Q: What does r²SCAN give for MnFeAs (F-43m)?
A: The volume per atom is 14.8 Å³/atom.
Experimentally, MnFeAs (P4/nmm) has a volume of 14.00 Å³/atom (diffraction).

Task: estimate the WC result for Cs4CuAuAs2 (C2/m).
Answer: calculated VBM–CBM gap 0.96 eV

Task: estimate the r2SCAN+U+rVV10 result for Na2AgCrBr6 (R3).
Answer: Cr atomic magnetic moment μ(Cr) 2.96 μ_B

Q: What does r²SCAN give for ScHfNb (P4/nmm)?
A: The bulk modulus is 91 GPa.